First-principles data

We ran r²SCAN on SmBO3 (space group P-1) and found that its shear modulus of elasticity is 46.3 GPa, its Young's modulus is 118 GPa, its Poisson ratio is 0.27, its calculated density is 5.91 g/cm^3, its modulus of hydrostatic compression is 40.9 GPa and its universal anisotropy is 8.5.
We ran r²SCAN + SOC on holes in ZrSnTe (space group P4/nmm) (remark: The undoped crystal's own electrons and holes change the coefficient by 10 μV/K or more up to 10²⁰ per cm³ at 300 K, up to 10²¹ at 600 K and up to 10²¹ at 900 K, and the second set's often at heavier doping and lower temperature too. Those values hang on the overlap, and on giving electrons and holes the same relaxation time. r2SCAN can close a real gap. HSE06 gives these bands no gap) and found that its Seebeck coefficient S at T = 900 K and doping concentration 1e+18 cm⁻³ is 24 uV/K, its Seebeck coefficient S at T = 900 K and doping concentration 1e+19 cm⁻³ is 25 uV/K, its Seebeck coefficient S at T = 900 K and doping concentration 1e+20 cm⁻³ is 29 uV/K and its Seebeck coefficient S at T = 900 K and doping concentration 1e+21 cm⁻³ is 47 uV/K.
We ran r²SCAN+rVV10 on Cu3InTe4 (space group P-4m2, no. 115) and found that its magnetic moment per atom is 0.0 μB/atom.
When Sc3Sn (space group Pm-3m) is calculated with r²SCAN, the density of states at the Fermi energy is 0.63 per eV per atom.
We ran HSE06 + SOC on MgBeSn2As4 (space group I-4, no. 82) and found that its number density of carriers of each sign without doping at 600 K is 2.2e+14 cm^-3 and its number density of carriers of each sign without doping at 900 K is 2.6e+16 cm^-3.
We ran r²SCAN+rVV10 on the (010) Ba3As4 surface (space group Fdd2, no. 43) and found that its surface energy per unit area is 0.6 J/m2.
When CrMnGa (space group I4mm, no. 107) is calculated with r²SCAN, the 3d-projected local density of states at the Fermi level per eV per chromium atom is 0.70, the 3d-projected local density of states at the Fermi level per eV per manganese atom is 0.45, the 4s-projected local density of states at the Fermi level per eV per gallium atom is 0.055 and the 4p-projected local density of states at the Fermi level per eV per gallium atom is 0.27.
When In3GaF6 (space group Fmmm, no. 69) is calculated with r²SCAN + SOC (remark: The undoped crystal's own electrons and holes change the coefficient by 10 μV/K or more up to 10¹⁸ per cm³ at 900 K, and the second set's often at heavier doping and lower temperature too. Those values hang on the gap, and on giving electrons and holes the same relaxation time. r2SCAN usually makes a gap too narrow. HSE06 gives these bands a gap of 1.83 eV), the intrinsic Seebeck coefficient at 900 K with DOS scattering is -422 uV/K.
When Tm2MgSe4 spinel is calculated with r²SCAN+rVV10, the largest phonon frequency in the Brillouin zone is 293 cm^-1, the highest long-wavelength LO phonon frequency ωLO is 293 cm^-1, the average phonon frequency ⟨ω⟩ is 144 cm^-1, the θD (from mean phonon frequency) is 277 K, the maximum phonon gap is 34 cm^-1 and the ZPE is 26.8 meV per atom.
We ran r²SCAN on Sc2RhZn3 (space group R-3m, no. 166) and found that its resistivity–mean free path product along the worst axis is 12.0 ×10⁻¹⁶ Ω m².
We ran PBEsol on La6SbBi2As3 (space group C2, no. 5) and found that its average distance from Bi to its 6 nearest neighbors is 3.223 angstrom and its average distance from As to its 6 nearest neighbors is 3.104 angstrom.
We ran r²SCANh on GeSi26C27 (space group F-43m) and found that its calculated bandgap energy is 2.3 eV.
When the (010) NiP surface (space group Pbca, no. 61) is calculated with RPBE (remark: on (010), next to Ni), the RPBE activation energy for CH4 dissociation from the gas phase is 2.07 eV, the RPBE energy of the CH4 dissociation transition state relative to the gas-phase molecule and clean surface is 2.07 eV and the final-state energy EFS for CH4 dissociation (adjacent fragments, RPBE) is 1.98 eV.
We ran DD-RSH-CAM on Cd3ZnSe3Te (space group Cm, no. 8) (+0.75% [100] uniaxial strain) and found that its calculated minimum direct band gap is 1.694 eV.
When C10H14Cl2CoN2O2 (space group P-1, no. 2) is calculated with r²SCAN+rVV10, the elastic constant C45 is 0.4 GPa, the elastic constant C46 is -1.1 GPa and the elastic constant C56 is 1.0 GPa.
We ran HSE06 on Ga3AlP3Sb (space group Amm2, no. 38) and found that its calculated bandgap energy is 1.1 eV.
When AgCu (space group R-3m, no. 166) is calculated with MEAM (force field), the B0 is 133 GPa.
When W2IrPt (space group P4/mmm) is calculated with LDA, the Debye temperature (elastic) is 418.9 K.
When O on the N site (ON) in β-ZrNBr (defect formation energy minimized over growth conditions) is calculated with r²SCAN+rVV10 with HSE06 band edges (remark: further charges may be stable), the formation energy at the VBM for charge state +1 is -2.35 eV.
When a dilute Mn solute in La2Ni2In (space group Pbam, no. 55) is calculated with r²SCAN (remark: it replaces In), the ΔH_sol at saturation is 0.54 eV, the volume change of the host lattice is -3.5 Å³ per solute atom and the solute magnetic moment is 4.3 μ_B.
When RbNa2CrF8 (space group P-1, no. 2) is calculated with r²SCAN+U, the convex hull distance ΔE_hull is 47 meV per atom and the calculated density is 3.28 g/cm^3.
We ran harmonic phonons in HSE06 (as a correction to r²SCAN's) on Ba2ZnTeO6 (space group Fm-3m, no. 225) and found that its 1D u_rms (Ba, 298 K, HSE06) is 0.076 angstrom and its HSE06 Ba-projected mean phonon frequency is 113 cm^-1.
We ran HSE06 on CdZnSe2 (space group P3m1, no. 156) and found that its calculated bandgap energy is 1.8 eV. In experiments on CdZnSe2 (alloy, F-43m), the band gap is 2.1 eV (experimental value quoted from Adachi's 2009 compilation).
We ran r²SCAN with HSE06 band edges on Mg on the Cu site (MgCu) in Cu2HfTe2S (space group C2/m, no. 12) (site multiplicity 4, Wyckoff letter i, coordinates 0.05, 0, 0.14) and found that its donor level (0/+1) above Ev is 0.38 eV and its donor level (0/+1) below Ec is 0.03 eV.